At the DFT-r2SCAN level, Co1 Re1 V2 (space group Fm-3m) shows a maximum on-site magnetic moment of 1.55 μ_B, a magnetization of 0.42 T, a magnitude of the spin polarisation of the Fermi-level density of states of 34 % and a ferromagnetic stabilization energy relative to the lowest competing magnetic order of 7 meV per magnetic atom.
According to DFT-r2SCAN, Ba1 I6 Ru1 (space group P-1) has a maximum on-site magnetic moment of 0.76 μ_B, a magnetization of 0.00 T and a ferromagnetic stabilization energy relative to the lowest competing magnetic order of -10 meV per magnetic atom.
At the DFT-r2SCAN level, Co2 Pd7 Te6 (space group C2) shows a maximum on-site magnetic moment of 1.59 μ_B, a magnetization of 0.00 T, a magnitude of the spin polarisation of the Fermi-level density of states of 0.00 % and a ferromagnetic stabilization energy relative to the lowest competing magnetic order of -8 meV per magnetic atom.
At the r2SCAN+U+rVV10 level, Mo2 O6 W1 (space group P42/mnm) shows a maximum on-site magnetic moment of 1.66 μ_B, a magnetization of 0.00 T and a ferromagnetic stabilization energy relative to the lowest competing magnetic order of -67 meV per magnetic atom.
At the DFT-r2SCAN level, Mn2Ni3Al5 (space group C2/m) shows a maximum on-site magnetic moment of 2.88 μ_B, a magnetization of 0.00 T and a magnitude of the spin polarisation of the Fermi-level density of states of 0.00 %. Experimentally, Ni0.6Mn0.4Al (alloy, Pm-3m) has a saturation moment per atom of 0.255 μB (4 K, vibrating sample magnetometry).
At the r2SCANh level, B-phase VO2 (remark: the magnetic order is undecided) shows a maximum on-site magnetic moment of 0.86 μ_B and a magnetization of 0.35 T.
At the r2SCAN+U level, CuV4O11 (space group Cm) (remark: the magnetic order is undecided) shows a maximum on-site magnetic moment of 0.66 μ_B, a magnetization of 0.06 T and a ferromagnetic stabilization energy relative to the lowest competing magnetic order of 0.0 meV per magnetic atom.
According to r2SCAN+U+rVV10, CuMnVI6 (space group P-1) (remark: the magnetic order is undecided) has a maximum on-site magnetic moment of 4.55 μ_B, a magnetization of 0.11 T and a ferromagnetic stabilization energy relative to the lowest competing magnetic order of -11.5 meV per magnetic atom.
According to DFT-HSE06, Fe1 Ge1 Mg3 O6 (space group C2) has a maximum on-site magnetic moment of 3.39 μ_B and a magnetization of 0.00 T.
According to r2SCAN+U, Cr1 Na2 O6 Re1 (space group P21/c) has a maximum on-site magnetic moment of 2.25 μ_B, a magnetization of 0.00 T and a ferromagnetic stabilization energy relative to the lowest competing magnetic order of -69 meV per magnetic atom.
According to DFT-r2SCAN, Ge1 Ni1 O3 (space group R-3) has a maximum on-site magnetic moment of 1.65 μ_B, a magnetization of 0.00 T and a ferromagnetic stabilization energy relative to the lowest competing magnetic order of -4 meV per magnetic atom.
At the DFT-r2SCAN level, Cr1 Mo1 N5 Sc2 (space group P-1) shows a maximum on-site magnetic moment of 2.24 μ_B and a ferromagnetic stabilization energy relative to the lowest competing magnetic order of -17 meV per magnetic atom.
According to DFT-HSE06, CrWO4 (space group C2/m) has a maximum on-site magnetic moment of 2.42 μ_B, a magnetization of 0.00 T and a ferromagnetic stabilization energy relative to the lowest competing magnetic order of -26 meV per magnetic atom.
According to DFT-r2SCAN, B2 Co1 Ta2 (space group Immm) has a maximum on-site magnetic moment of 0.66 μ_B, a magnetization of 0.00 T, a magnitude of the spin polarisation of the Fermi-level density of states of 0.00 % and a ferromagnetic stabilization energy relative to the lowest competing magnetic order of -12 meV per magnetic atom.
According to r2SCAN+U, C1 Li2 Mn1 O7 P1 (space group P-1) (remark: the magnetic order is undecided) has a maximum on-site magnetic moment of 3.40 μ_B, a magnetization of 0.00 T and a ferromagnetic stabilization energy relative to the lowest competing magnetic order of 0.0 meV per magnetic atom.
According to r2SCAN+U, Mn1 O5 Sr2 Y1 (space group P4/nmm) has a maximum on-site magnetic moment of 3.13 μ_B, a magnetization of 0.00 T and a ferromagnetic stabilization energy relative to the lowest competing magnetic order of -20 meV per magnetic atom.
According to r2SCAN+U+rVV10, Fe5 H7 O48 Pb1 S12 (space group P1) has a maximum on-site magnetic moment of 4.06 μ_B and a magnetization of 0.07 T.
At the r2SCAN+U level, K1 Mn1 Ni1 O6 Sb1 (space group P6322) (remark: the magnetic order is undecided) shows a maximum on-site magnetic moment of 2.72 μ_B, a magnetization of 0.00 T and a ferromagnetic stabilization energy relative to the lowest competing magnetic order of -16 meV per magnetic atom.
At the r2SCAN+U level, Ni1 O3 Sb1 (space group R-3) shows a maximum on-site magnetic moment of 1.70 μ_B, a magnetization of 0.00 T and a ferromagnetic stabilization energy relative to the lowest competing magnetic order of -4 meV per magnetic atom.
At the r2SCAN+U level, Li1 Ni1 O4 Sb1 (space group Imma) shows a maximum on-site magnetic moment of 1.69 μ_B, a magnetization of 0.00 T and a ferromagnetic stabilization energy relative to the lowest competing magnetic order of -5 meV per magnetic atom.
At the DFT-r2SCAN level, Fe4 Mn1 Si3 (space group Amm2) (remark: the magnetic order is undecided) shows a maximum on-site magnetic moment of 3.17 μ_B, a magnetization of 1.32 T, a magnitude of the spin polarisation of the Fermi-level density of states of 54 % and a ferromagnetic stabilization energy relative to the lowest competing magnetic order of 1 meV per magnetic atom. Measurements on Fe4 Mn1 Si3 (alloy, P63/mcm) find a saturation moment per atom of 0.9523 μB (20 K, vibrating-sample magnetometry).
At the r2SCAN+U level, La1 Mn1 O6 Sr1 Ta1 (space group Pc) shows a maximum on-site magnetic moment of 4.22 μ_B, a magnetization of 0.00 T and a ferromagnetic stabilization energy relative to the lowest competing magnetic order of -5 meV per magnetic atom.
According to r2SCAN+rVV10, Au15 Gd1 Se16 (space group P2/m) (remark: the magnetic order is undecided) has a maximum on-site magnetic moment of 6.95 μ_B, a magnetization of 0.11 T and a ferromagnetic stabilization energy relative to the lowest competing magnetic order of -3 meV per magnetic atom.
At the r2SCAN+U level, B1 O28 P1 Ti6 V8 (space group P1) shows a maximum on-site magnetic moment of 1.57 μ_B, a magnetization of 0.00 T and a ferromagnetic stabilization energy relative to the lowest competing magnetic order of -6 meV per magnetic atom.